Computed values

With DD-r2SCANH, we obtain for tetragonal BeZnSe2 (beryllium zinc selenide) (I-42d) a calculated smallest direct gap of 3.986 eV.
With r2SCAN, we obtain for a film, in (100) orientation, of KAuBr3 (potassium gold bromide) (ca. 11 Å thick, in the ordered crystal's own setting) a calculated smallest direct gap of 0.560 eV.
Calculations on tetragonal ordered Sr0.5Ca0.5O (I41/amd) ([110] axis strained uniaxially by +1.5%) with HSEsol yield a calculated smallest direct gap of 4.881 eV.
Calculations on scheelite-type lutetium arsenate with r2SCAN+D3(BJ)-ATM yield a calculated smallest direct gap of 4.645 eV.
With HSE06, we obtain for Ag2InGaTe4 (I-4) a calculated smallest direct gap of 1.098 eV. Experimentally, AgGa0.5In0.5Te2 (alloy, I-42d) has a band gap of 1.16 eV (film, 295 K, optical absorption edge).
Calculations on α-germanium monosulfide with HSE06 yield a calculated smallest direct gap of 1.724 eV. When it is measured, the smallest direct gap is 1.6 eV (single crystal, room-temperature absorption).
Calculations on LaAlCO (R-3m) with LDA yield a calculated smallest direct gap of 0.362 eV.
Calculations on C7H5NO5 (P-1) (+0.75% biaxial strain in the (001) plane) with HSE06+D3 yield a calculated smallest direct gap of 3.660 eV.
Calculations on tetragonal Rb2GeClBr5 (I4mm) with HSE06 yield a calculated smallest direct gap of 2.129 eV.
Calculations on scheelite-type CaMoO4 (I41/a) (+3% biaxial strain in the (110) plane, other dimensions held) with HSE06 yield a calculated smallest direct gap of 4.861 eV. Experiment gives unstrained CaMoO4 (tetragonal scheelite, I41/a) a band gap of 4.5 eV (single crystal, optical absorption).
With PBE0, we obtain for trigonal K2Mg2Si2O7 (P-31m) a calculated smallest direct gap of 7.814 eV.
Calculations on cubic ordered Mg0.75Hg0.25Se (P-43m) (ε_biax = +1.6% in the (111) plane) with MS2 yield a calculated smallest direct gap of 1.672 eV.
Calculations on magnesium aluminate spinel (Fd-3m) ([111] axis strained uniaxially by -3%) with MGGAC yield a calculated smallest direct gap of 6.611 eV.
With r2SCAN, we obtain for RhBr3 (C2/m) (at 4 GPa) a calculated smallest direct gap of 1.385 eV.
With RS-DDH, we obtain for tetragonal Cs2InH4F (P4/mmm) a calculated smallest direct gap of 3.701 eV and a median energy of the optical transitions of 10.35 eV.
With optPBE-vdW, we obtain for orthorhombic Na2PtS2 (sodium platinum sulfide) (Immm) (uniaxial ε_[010] = +1.6%, ε_⊥ = 0) a calculated smallest direct gap of 1.416 eV.
Calculations on rhombohedral LiSc2BiO6 (lithium scandium bismuth oxide) (R3) (ε_biax = -2.25% in the (0001) plane) with optB88-vdW yield a calculated smallest direct gap of 2.653 eV.
With GW (G0W0 from r2SCAN), we obtain for monoclinic SnIBr2 (C2/m) a calculated smallest direct gap of 4.313 eV.
Calculations on 4H-zinc sulfide (P63mc) with HSE06 yield a calculated smallest direct gap of 3.288 eV. Experiment gives ZnS (P63mc) a band gap of 3.85 eV (4H).
With HSE03, we obtain for the wolframite-type scandium tantalate (110) surface (7.3 Å thick film) a calculated smallest direct gap of 4.853 eV.
With HSE06, we obtain for tetragonal CuAuInAlTe4 (I-4) (ε_biax = -0.8% in the (110) plane) a calculated smallest direct gap of 0.775 eV, an energy relative to the unstrained cell of 1.133 meV/atom and a mean in-plane stress, positive in tension of -0.751 GPa.
Calculations on tetragonal CH4N2Se (P4/nmm) with PBEsol yield a calculated smallest direct gap of 3.578 eV.
With GW (G0W0 from PBE), we obtain for delafossite YCuO2 (R-3m) (ε_biax = -1.2% in the (10-10) plane) a calculated smallest direct gap of 3.819 eV.
Calculations on orthorhombic YSc2GaN4 (yttrium scandium gallium nitride) (Pmm2) with mTASK yield a calculated smallest direct gap of 4.051 eV.